compound & system & theory & lattice thermal conductivity along c at 300 K by the Boltzmann equation in PBEsol [W/(m K)] & observed \\
\hline
hafnon (hafnium orthosilicate) & temperature: 300, grain: 20 & DFT-PBEsol & 20.94 & thermal conductivity = 13.3 W/(m K) (polycrystal, 97.6% dense, 303 K, laser flash and hot disk) \\